First-principles data

## Ac2Br2Si (P-3m1)
r²SCAN+rVV10 results
bulk-to-shear modulus ratio: 1.67
longitudinal wave speed cL: 2.82 km/s
transverse elastic wave velocity vt: 1.63 km/s
average sound velocity: 1.81 km/s
T_Debye: 163 K
κph,min: 0.31 W m⁻¹ K⁻¹

## AuPt9Zr2 (P4/mmm)
r²SCAN results
remark: metallic, and in good metals electrons carry most of the heat
bulk-to-shear modulus ratio: 2.88
longitudinal wave speed cL: 4.31 km/s
transverse elastic wave velocity vt: 2.10 km/s
average sound velocity: 2.36 km/s
T_Debye: 278 K
κph,min: 0.74 W m⁻¹ K⁻¹

## LaRuAl11 (C2/m)
r²SCAN results
remark: metallic, and in good metals electrons carry most of the heat
bulk-to-shear modulus ratio: 1.84
longitudinal wave speed cL: 6.45 km/s
transverse elastic wave velocity vt: 3.62 km/s
average sound velocity: 4.03 km/s
T_Debye: 466 K
κph,min: 1.1 W m⁻¹ K⁻¹

## Ba6O8Zr (Fm-3m)
r²SCAN results
bulk-to-shear modulus ratio: 1.92
longitudinal wave speed cL: 4.94 km/s
transverse elastic wave velocity vt: 2.74 km/s
average sound velocity: 3.05 km/s
T_Debye: 330 K
κph,min: 0.76 W m⁻¹ K⁻¹

## Sr3LaPt2 (C2/m)
r²SCAN results
remark: metallic, and in good metals electrons carry most of the heat
bulk-to-shear modulus ratio: 2.11
longitudinal wave speed cL: 2.72 km/s
transverse elastic wave velocity vt: 1.46 km/s
average sound velocity: 1.63 km/s
T_Debye: 147 K
κph,min: 0.29 W m⁻¹ K⁻¹

## CuHf4Ru (P4/mmm)
r²SCAN results
remark: metallic, and in good metals electrons carry most of the heat
bulk-to-shear modulus ratio: 2.08
longitudinal wave speed cL: 4.20 km/s
transverse elastic wave velocity vt: 2.27 km/s
average sound velocity: 2.54 km/s
T_Debye: 285 K
κph,min: 0.69 W m⁻¹ K⁻¹

## BaNi2Zn3 (Cmcm)
r²SCAN results
remark: metallic, and in good metals electrons carry most of the heat
bulk-to-shear modulus ratio: 3.05
longitudinal wave speed cL: 3.97 km/s
transverse elastic wave velocity vt: 1.90 km/s
average sound velocity: 2.13 km/s
T_Debye: 244 K
κph,min: 0.64 W m⁻¹ K⁻¹

## GeSb2Te4 (R3m)
r²SCAN+rVV10 results
bulk-to-shear modulus ratio: 1.49
longitudinal wave speed cL: 3.13 km/s
transverse elastic wave velocity vt: 1.86 km/s
average sound velocity: 2.06 km/s
T_Debye: 195 K
κph,min: 0.39 W m⁻¹ K⁻¹
observed: GeSb2Te4 (trigonal layered septuple-layer structure with Ge/Sb site disorder, R-3m): Debye temperature 164 K (single crystal, calorimetric, low-temperature heat capacity fit)

## Cd2MgSSe2 (Cmc2_1)
r²SCAN+rVV10 results
bulk-to-shear modulus ratio: 3.55
longitudinal wave speed cL: 4.07 km/s
transverse elastic wave velocity vt: 1.84 km/s
average sound velocity: 2.08 km/s
T_Debye: 208 K
κph,min: 0.49 W m⁻¹ K⁻¹

## AgF6FeNi (P-31c)
r²SCAN+U results
bulk-to-shear modulus ratio: 3.17
longitudinal wave speed cL: 4.18 km/s
transverse elastic wave velocity vt: 1.97 km/s
average sound velocity: 2.22 km/s
T_Debye: 276 K
κph,min: 0.79 W m⁻¹ K⁻¹

## LaMoO5 (P21/c)
r²SCAN results
bulk-to-shear modulus ratio: 2.55
longitudinal wave speed cL: 3.97 km/s
transverse elastic wave velocity vt: 2.01 km/s
average sound velocity: 2.26 km/s
T_Debye: 265 K
κph,min: 0.69 W m⁻¹ K⁻¹

## Au2Ba2PSn (P-6m2)
r²SCAN results
remark: metallic, and in good metals electrons carry most of the heat
bulk-to-shear modulus ratio: 2.18
longitudinal wave speed cL: 3.35 km/s
transverse elastic wave velocity vt: 1.78 km/s
average sound velocity: 1.99 km/s
T_Debye: 193 K
κph,min: 0.41 W m⁻¹ K⁻¹

## Ba2O6RhZn (Fm-3m)
r²SCAN results
bulk-to-shear modulus ratio: 2.13
longitudinal wave speed cL: 5.72 km/s
transverse elastic wave velocity vt: 3.08 km/s
average sound velocity: 3.43 km/s
T_Debye: 433 K
κph,min: 1.2 W m⁻¹ K⁻¹

## NdCd (Pm-3m)
r²SCAN results
remark: metallic, and in good metals electrons carry most of the heat
bulk-to-shear modulus ratio: 2.57
longitudinal wave speed cL: 3.24 km/s
transverse elastic wave velocity vt: 1.64 km/s
average sound velocity: 1.84 km/s
T_Debye: 180 K
κph,min: 0.39 W m⁻¹ K⁻¹

## PPt8Sr2 (Amm2)
r²SCAN results
remark: metallic, and in good metals electrons carry most of the heat
bulk-to-shear modulus ratio: 2.55
longitudinal wave speed cL: 4.09 km/s
transverse elastic wave velocity vt: 2.07 km/s
average sound velocity: 2.32 km/s
T_Debye: 261 K
κph,min: 0.65 W m⁻¹ K⁻¹

## YMg2Zn9 (R-3m)
r²SCAN results
remark: metallic, and in good metals electrons carry most of the heat
bulk-to-shear modulus ratio: 1.83
longitudinal wave speed cL: 4.82 km/s
transverse elastic wave velocity vt: 2.71 km/s
average sound velocity: 3.01 km/s
T_Debye: 354 K
κph,min: 0.89 W m⁻¹ K⁻¹

## BiCoSe (Pmn2_1)
r²SCAN results
remark: metallic, and in good metals electrons carry most of the heat
bulk-to-shear modulus ratio: 1.43
longitudinal wave speed cL: 4.09 km/s
transverse elastic wave velocity vt: 2.46 km/s
average sound velocity: 2.72 km/s
T_Debye: 298 K
κph,min: 0.68 W m⁻¹ K⁻¹

## Ba2YNbO6 (Fm-3m)
r²SCAN results
bulk-to-shear modulus ratio: 1.75
longitudinal wave speed cL: 6.57 km/s
transverse elastic wave velocity vt: 3.74 km/s
average sound velocity: 4.16 km/s
T_Debye: 501 K
κph,min: 1.3 W m⁻¹ K⁻¹

## Bi4CaMg2Sr (I4mm)
r²SCAN+rVV10 results
remark: metallic, and in good metals electrons carry most of the heat
bulk-to-shear modulus ratio: 1.46
longitudinal wave speed cL: 3.20 km/s
transverse elastic wave velocity vt: 1.91 km/s
average sound velocity: 2.12 km/s
T_Debye: 202 K
κph,min: 0.40 W m⁻¹ K⁻¹

## Pd4PtSr (Cmmm)
r²SCAN results
remark: metallic, and in good metals electrons carry most of the heat
bulk-to-shear modulus ratio: 2.36
longitudinal wave speed cL: 4.40 km/s
transverse elastic wave velocity vt: 2.29 km/s
average sound velocity: 2.56 km/s
T_Debye: 288 K
κph,min: 0.71 W m⁻¹ K⁻¹

## BaCaMg2Ni (P4/mmm)
r²SCAN results
remark: metallic, and in good metals electrons carry most of the heat
bulk-to-shear modulus ratio: 1.67
longitudinal wave speed cL: 4.10 km/s
transverse elastic wave velocity vt: 2.36 km/s
average sound velocity: 2.62 km/s
T_Debye: 255 K
κph,min: 0.52 W m⁻¹ K⁻¹

## SbSn4Te7 (P-3m1)
r²SCAN+rVV10 results
remark: metallic, and in good metals electrons carry most of the heat
bulk-to-shear modulus ratio: 3.43
longitudinal wave speed cL: 2.69 km/s
transverse elastic wave velocity vt: 1.23 km/s
average sound velocity: 1.39 km/s
T_Debye: 130 K
κph,min: 0.28 W m⁻¹ K⁻¹

## C15H12O2 (P2_1)
r²SCAN+rVV10 results
bulk-to-shear modulus ratio: 2.35
longitudinal wave speed cL: 3.69 km/s
transverse elastic wave velocity vt: 1.92 km/s
average sound velocity: 2.15 km/s
T_Debye: 307 K
κph,min: 0.96 W m⁻¹ K⁻¹

## Ga3Sr5 (I4/mcm)
r²SCAN results
remark: metallic, and in good metals electrons carry most of the heat
bulk-to-shear modulus ratio: 2.00
longitudinal wave speed cL: 3.35 km/s
transverse elastic wave velocity vt: 1.83 km/s
average sound velocity: 2.04 km/s
T_Debye: 185 K
κph,min: 0.36 W m⁻¹ K⁻¹

## Ti3Co4Ge2Si2 (Immm)
r²SCAN results
remark: metallic, and in good metals electrons carry most of the heat
bulk-to-shear modulus ratio: 1.67
longitudinal wave speed cL: 6.82 km/s
transverse elastic wave velocity vt: 3.94 km/s
average sound velocity: 4.37 km/s
T_Debye: 552 K
κph,min: 1.5 W m⁻¹ K⁻¹

## Ba2MnO6Ta (Pnma)
r²SCAN+U results
bulk-to-shear modulus ratio: 1.66
longitudinal wave speed cL: 5.85 km/s
transverse elastic wave velocity vt: 3.38 km/s
average sound velocity: 3.75 km/s
T_Debye: 470 K
κph,min: 1.2 W m⁻¹ K⁻¹

## Ag2FeGeSe4 (Pmn2_1)
r²SCAN results
bulk-to-shear modulus ratio: 3.40
longitudinal wave speed cL: 3.65 km/s
transverse elastic wave velocity vt: 1.68 km/s
average sound velocity: 1.89 km/s
T_Debye: 193 K
κph,min: 0.46 W m⁻¹ K⁻¹

## Sc4Ir2Zn (R-3m)
r²SCAN results
remark: metallic, and in good metals electrons carry most of the heat
bulk-to-shear modulus ratio: 3.35
longitudinal wave speed cL: 4.58 km/s
transverse elastic wave velocity vt: 2.12 km/s
average sound velocity: 2.38 km/s
T_Debye: 266 K
κph,min: 0.69 W m⁻¹ K⁻¹

## AgCuInLa (F-43m)
r²SCAN results
remark: metallic, and in good metals electrons carry most of the heat
bulk-to-shear modulus ratio: 4.14
longitudinal wave speed cL: 3.51 km/s
transverse elastic wave velocity vt: 1.50 km/s
average sound velocity: 1.69 km/s
T_Debye: 180 K
κph,min: 0.46 W m⁻¹ K⁻¹

## CdHg2Se3 (Cc)
r²SCAN+rVV10 results
bulk-to-shear modulus ratio: 4.08
longitudinal wave speed cL: 3.14 km/s
transverse elastic wave velocity vt: 1.35 km/s
average sound velocity: 1.52 km/s
T_Debye: 148 K
κph,min: 0.35 W m⁻¹ K⁻¹

## Mg2MnGa3 (Cmcm)
r²SCAN results
remark: metallic, and in good metals electrons carry most of the heat
bulk-to-shear modulus ratio: 1.52
longitudinal wave speed cL: 4.81 km/s
transverse elastic wave velocity vt: 2.85 km/s
average sound velocity: 3.16 km/s
T_Debye: 366 K
κph,min: 0.89 W m⁻¹ K⁻¹

## NbPt4Rh4 (I4/mmm)
r²SCAN results
remark: metallic, and in good metals electrons carry most of the heat
bulk-to-shear modulus ratio: 2.08
longitudinal wave speed cL: 5.24 km/s
transverse elastic wave velocity vt: 2.84 km/s
average sound velocity: 3.17 km/s
T_Debye: 385 K
κph,min: 1.0 W m⁻¹ K⁻¹